* Ba₂IrO₄ (space group I4/mmm, no. 139), +1.2% shear strain between [100] and [001]: LAK calculated band gap 0.00 eV [experiment: Ba2IrO4 (I4/mmm): band gap = 0.11 eV (film, 295 K, optical absorption edge)]
* C₁₂H₃₂N₂O₂₀P₄Sn₆ (space group P1̄, no. 2): HSE calculated band gap 4.55 eV
* Sc₂S (space group P6₃mc, no. 186), at 3 GPa: LAK calculated band gap 0.00 eV
* ZrN (space group P6̄2m, no. 189): r²SCAN-L calculated band gap 0.00 eV [experiment: ZrN (NaCl type, Fm-3m): band gap = 0 eV (a metal, no gap)]
* PdGaBr₆ (space group P1̄, no. 2): MS-PBEl calculated band gap 0.00 eV
* Ru₃CoNiAl₅ (space group P4mm, no. 99), at 12 GPa: AM05 calculated band gap 0.00 eV
* Gd2S3-type Y₂O₃, +1.6% biaxial strain in the (001) plane: HSE calculated band gap 4.27 eV [experiment: unstrained Y2O3 (Ia-3): band gap = 5.7 eV]
* Na₂Pd(NO₂)₄ (space group Pna2₁, no. 33): HSE calculated band gap 3.69 eV
* K₂MnTiS₄ (space group Fddd, no. 70): HSE calculated band gap 2.08 eV
* Ti₅V₂ (space group R3̄m, no. 166): GGA-PBEsol calculated band gap 0.00 eV
* Li₂PbUCl₈ (space group P1̄, no. 2): HSE calculated band gap 3.13 eV
* CF-type CaAl₂O₄: DD-r²SCANH calculated band gap 8.44 eV
* CaRhIr₂B₂ (space group Cmmm, no. 65): r²SCAN calculated band gap 0.00 eV
* Ba₅B₄O₁₀F₂ (space group C2/c, no. 15): HSE calculated band gap 6.34 eV
* Hf₃ScP₄ (space group P3m1, no. 156): HSE calculated band gap 0.00 eV
* CeRh₃B (space group Pm3̄m, no. 221): HSE calculated band gap 0.00 eV [experiment: band gap = 0 eV (a metal, no gap)]
* RaSr₂CoO₅ (space group I4/mcm, no. 140): HSE calculated band gap 1.55 eV
* Pt₃TeS₅ (space group Cm, no. 8): HSE06+D3(BJ) (remark: doubtful) calculated band gap 0.36 eV
* Ag₂MnGaS₄ (space group I4̄, no. 82): r²SCAN calculated band gap 0.00 eV
* SrVO3 (space group P-1): HSE calculated band gap 3.26 eV
* Cs₁₀Ge₄Te₃ (space group P4̄2m, no. 111), start: r²SCAN: GW (G0W0@r²SCAN) calculated band gap 2.16 eV
* Rb2S2O3·H2O (space group C2/m): HSE calculated band gap 4.81 eV
* PdF2-type NiF₂, spins up-up-down-down: HSE calculated band gap 5.90 eV [experiment: NiF2 (P42/mnm): band gap = 9.0 eV]
* alpha-P₄S₄: HSE calculated band gap 2.89 eV
* WPtAg (space group P4/nmm), -2.4% biaxial strain in the (001) plane: HSE calculated band gap 0.00 eV
* TlAlGeS3 (space group P21/m): HSE calculated band gap 1.11 eV
* Sr₂ScBiO₆(112̄0) (space group R3̄, no. 148), 11.6 Å film: SCAN+rVV10 calculated band gap 1.78 eV
* Tb₂GeBr₂ (space group P3̄m1, no. 164): HSE (remark: 4f levels left out) calculated band gap 0.40 eV
* KAgRhF₆ (space group P312, no. 149): HSE calculated band gap 1.37 eV
* PtAu₅ (space group C2/m, no. 12), at 4 GPa: GGA-PBEsol calculated band gap 0.00 eV
* Zn₂Sn₂Sb₃P (space group C2, no. 5): G0W0 with spin-orbit coupling calculated band gap 0.44 eV
* ordered Ga₀.₂Al₀.₈N (space group I4̄, no. 82), at 5 GPa: RS-DDH calculated band gap 5.05 eV